DFT results

A15 Ta3Au by MS2 -> N(E) within ~0.2 eV of E_F 1.397 states/eV per atom
rhombohedral Sb, pressurized to 1.5 GPa by DFT (PBEsol) -> cell length a 4.290 Å, lattice constant c 10.86 Å, D_calc 7.008 g/cm^3, average nearest-neighbor distance ⟨d_NN⟩ 2.915 Å, minimum first-shell distance around Sb 2.915 Å, d_max from Sb to its first coordination shell 3.236 Å [lab value: Sb (R-3m) at ambient pressure: density = 6691 kg/m³ (293 K); Sb (trigonal, R-3m) at ambient pressure: a = 4.307, c = 11.273 Å]
NbP (#187) by DFT-LDA -> bulk modulus K 206 GPa [lab value: NbP (I41md): bulk modulus = 207 GPa (synchrotron XRD in a diamond anvil cell)]
B2 YAu (#221) by DFT (PBEsol) -> D_calc 10.63 g/cm^3, average nearest-neighbor distance ⟨d_NN⟩ 3.072 Å, cell length a 3.547 Å, average distance from the Au site to its 8 nearest neighbors 3.072 Å [lab value: a = 3.559 Å (diffraction)]
BaNi2As2(0 0 1) surface (#12), slab thickness = 11.8 Å by DFT (PBE) -> average nearest-neighbor distance ⟨d_NN⟩ 2.517 Å, slab thickness between the outermost nuclei 10.79 Å, closest atom–atom distance 2.281 Å
Bi2Pt2O7 (#227) by r2SCAN+rVV10 -> D_calc 10.89 g/cm^3, energy above the convex hull of competing phases 19 meV per atom, E_coh per atom 4.42 eV/atom
GaBP2 (#115), (001) plane strained biaxially by -1.5% by rSCAN -> atomic volume 15.5 Å3/atom
Na2Ca(CO3)2 (#148) by r2SCAN meta-GGA -> D_calc 2.61 g/cm^3, energy above the convex hull of competing phases 14 meV per atom, E_coh per atom 5.45 eV/atom [lab value: Na2Ca(CO3)2 (hexagonal): density = 2.54 g/cm³ (single crystal)]
hexagonal NiSe by vdW-DF2 -> atomic volume 17.9 Å3/atom [lab value: volume = 15.55 Å³/atom (diffraction)]
TaTiGe2Si2 (#22) by r2SCAN meta-GGA -> E_form -0.37 eV/atom
Rb2HfF6 (Fm-3m) by r2SCAN meta-GGA -> ω_max(Γ) without LO-TO splitting 595 1/cm
La2TeI2 (#166) by r2SCAN+D4 -> E_form -1.75 eV/atom